Simulation summary

Q: What does r2SCAN+rVV10 give for V7S15 (space group P-1, #2)?
A: The exfoliation energy (E_exf) is 20.8 meV Å⁻².

Task: estimate the r2SCAN result for La4CoPd (space group C2/c, #15).
Answer: average volume per atom 30.3 Å³/atom

Q: What does r2SCAN+rVV10 give for Ca2Zn2I (space group P63/mmc)?
A: The volume-normalized absorption cross section of a small nanosphere in water (400–700 nm) is 40 μm²/μm³ and the volume-normalized absorption cross section of a small nanosphere in water (700–1350 nm) is 6.9 μm²/μm³.

Measurements on EuB6 (Pm-3m) find a C44 of 60 GPa (single crystal, 200 K, ultrasonic).
Task: estimate the BLYP result for europium hexaboride (EuB6) (space group Pm-3m, #221).
Answer: elastic stiffness coefficient c33 413 GPa, elastic stiffness coefficient c44 65.6 GPa and elastic stiffness coefficient c66 65.6 GPa

In experiments on Sn (Fd-3m), the volume is 34.19 Å³/atom (diffraction).
Q: What does PBEsol give for gray tin (elemental tin)?
A: The average volume per atom is 35.0 Å³/atom.

Q: What does r2SCAN give for Sr3Ce2ThN6 (space group C2/m, #12)?
A: The calculated minimum direct band gap is 1.41 eV and the calculated band gap in the presence of spin-orbit coupling is 1.19 eV.

Q: What does rigid-ion Morse (force field) give for BaAl2SnO6 (space group P4/mmm, #123)?
A: The average volume per atom is 10.7 Å³/atom.

Q: What does r2SCAN+rVV10 give for Eu-151 Moessbauer spectrometry of EuSnI4 (space group P2/m, #10)?
A: The chemical isomer shift of europium with respect to EuF3 is -13.1 mm/s, the europium nuclear quadrupole coupling e²Qq is -1.53 mm/s, the V_zz at the Eu nucleus is -1.21 ×10²¹ V/m² and the EFG asymmetry (Eu) is 0.87.

Task: estimate the r2SCAN+rVV10 result for Mn2Ga2S5 (space group P-3m1, #164) (remark: not the ground state).
Answer: softest optical mode frequency at q = 0 (negative if unstable) 40.06 cm-1

Task: estimate the r2SCAN+rVV10 shifted to the HSE06 gap result for InSbO3 (space group R-3).
Answer: long-wavelength index of refraction 1.99, electronic part of the relative permittivity (ε_el) 3.95, RI at 589 nm 2.05, birefringence in the long-wavelength limit 0.115, optical birefringence at 589 nm 0.125 and V-number 21

Q: What does HSE06 give for O on N's site next to S on N's site in BN (space group F-43m)?
A: The complex binding energy (Fermi energy at the valence band edge, positive = bound) is -0.77 eV, the complex binding energy (Fermi energy at mid-gap, positive = bound) is -0.77 eV, the complex binding energy (Fermi energy at the conduction band edge, positive = bound) is 1.40 eV and the complex binding energy (neutral pair from neutral constituents, positive = bound) is 1.80 eV.

Task: estimate the r2SCAN with HSE06 band edges result for Nb on Zr's site in Sr2Zr3O8 (space group C2/m) (site 4h at 0 0.26 0.5) (remark: further charges may be stable).
Answer: transition level ε(0/1+) measured from the VBM 4.17 eV and acceptor ionization energy (1−/0) 4.75 eV

Task: estimate the HSE06 result for Sr2SnH8 (space group C2/m) (+2% biaxial strain in the (001) plane).
Answer: lattice parameter a 10.08 Å, b 7.686 Å, cell parameter along the c axis 4.587 Å, density 3.007 g/cm³, nearest-neighbor distance averaged over all atoms 2.055 Å and shortest H–neighbor distance in the first coordination shell 1.782 Å

Q: What does optB88-vdW give for SrCuBi (space group P63/mmc, #194)?
A: The average volume per atom is 27.9 Å³/atom.

Q: What does HSE06 give for FeTiTaO6 (space group P42nm, #102)?
A: The calculated minimum direct band gap is 3.46 eV and the calculated band gap in the presence of spin-orbit coupling is 3.43 eV.

Q: What does r2SCAN give for KH4F5 (space group I41/a, #88)?
A: The r²SCAN bandgap excluding SOC is 8.49 eV.